Computed values

r²SCAN predicts that rhombohedral Hf2S3 (space group R-3) has a B0 of 88 GPa. PET-MAD-S 1.6 (machine-learned potential) gives antiperovskite Ca3AuN (+1.2% uniaxial strain along [001]) (remark: without LO-TO splitting) an ω_max(Γ) of 349 cm⁻¹. r²SCAN predicts that orthorhombic Hf6MnRu5 (space group Immm) has a real part of the dielectric function at 633 nm of 14 and an ε2 at 633 nm of 26. r2SCAN+rVV10 gives monoclinic MgSnN (space group C2/m) an ε2^inter(0.5 eV) of 21, an ε2^inter(0.75 eV) of 24, an ε2^inter(1 eV) of 15, an ε2^inter(1.25 eV) of 9.9, an ε2^inter(1.5 eV) of 6.6 and an ε2^inter(2 eV) of 5.4. r²SCAN gives Ba2Pd4In5 (space group Fmmm) a CIE 1976 lightness of 80, an a* (CIELAB colour) of 7, a b* of 14 and a CIELAB chroma C* of 15. r²SCAN gives Ba3Ge6O9N4 (space group P3) a ΔEf of -1.76 eV atom⁻¹. r²SCAN predicts that triclinic BaCoS2(001) surface (space group P-1) (BaCoS2-terminated, with BaCoS2, pattern: 1 of 2 that end so beneath, from the bulk band edges) has a conduction band minimum below the vacuum level of 3.65 eV. r²SCAN gives tetragonal MoO3 (space group P-421m) a volume of 14.2 A^3/atom. In experiments on MoO3 (Pnma), the volume is 12.68 Å³/atom (293 K, diffraction). r²SCAN predicts that cubic ZrCoZnIn (space group F-43m) has a Zr 4d orbital occupancy per atom of 3.5, an occupied Zr 4d band center relative to the Fermi level of -2.51 eV, a Co 3d orbital occupancy per atom of 7.9, an occupied Co 3d band center relative to the Fermi level of -2.23 eV, a Zn 3d orbital occupancy per atom of 9.9 and an occupied Zn 3d band center relative to the Fermi level of -8.18 eV. r2SCAN+rVV10 predicts that the tetragonal CuGaS2 (101)/rhombohedral Ba3V2O8 (01-12) interface has a work of separation of 0.824 J/m2, a minimum atom–atom distance between film and substrate of 1.86 Å and an interface dipole (ID) of 1.88 eV. r²SCAN predicts that tetragonal Sr4Hf3O10 (space group I4/mmm) has a B/G ratio of 1.68, a longitudinal wave velocity of 6.24 km s⁻¹, a sound velocity vT (shear mode) of 3.60 km s⁻¹, an average sound velocity of 3.99 km s⁻¹, a θ_Debye of 488 K and a κL,min of 1.3 W/(m K). r²SCAN gives wurtzite GaP a B/G ratio of 1.53, a longitudinal wave velocity of 6.30 km s⁻¹, a sound velocity vT (shear mode) of 3.72 km s⁻¹, an average sound velocity of 4.12 km s⁻¹, a θ_Debye of 450 K and a κL,min of 1.0 W/(m K). As measured, GaP (F-43m) has a longitudinal speed of sound of 6.32 km/s (298 K) and a transverse speed of sound of 3.75 km/s. As measured, GaP (sphalerite, F-43m) has a Debye temperature of 446 K. PET-OMAD-S (machine-learned potential) gives trigonal RbKLiRhH6 (space group P3m1) an elastic stiffness constant C44 of 4.22 GPa, a Poisson's ratio from the Hill-averaged bulk and shear moduli of 0.263, a longitudinal sound velocity vl (polycrystalline) of 3.229 km s⁻¹, a polycrystalline transverse sound velocity of 1.832 km s⁻¹ and a θD from elastic constants of 249.9 K. r2SCAN+rVV10 gives Ba2La3S6 (space group C2/m) a second-order elastic constant C44 of 33.9 GPa, a second-order elastic constant C55 of 34.2 GPa, a second-order elastic constant C66 of 28.5 GPa, a second-order elastic constant C15 of -12.6 GPa, a second-order elastic constant C25 of 13.3 GPa and a second-order elastic constant C35 of 0.3 GPa. r²SCAN gives trigonal CaMg2AsSb (space group P3m1) a volume of 25.9 A^3/atom. MACE-MPA-0 (machine-learned potential) gives monoclinic BaZrPbO5 (space group C2/c) a ΔEf of -2.42 eV atom⁻¹.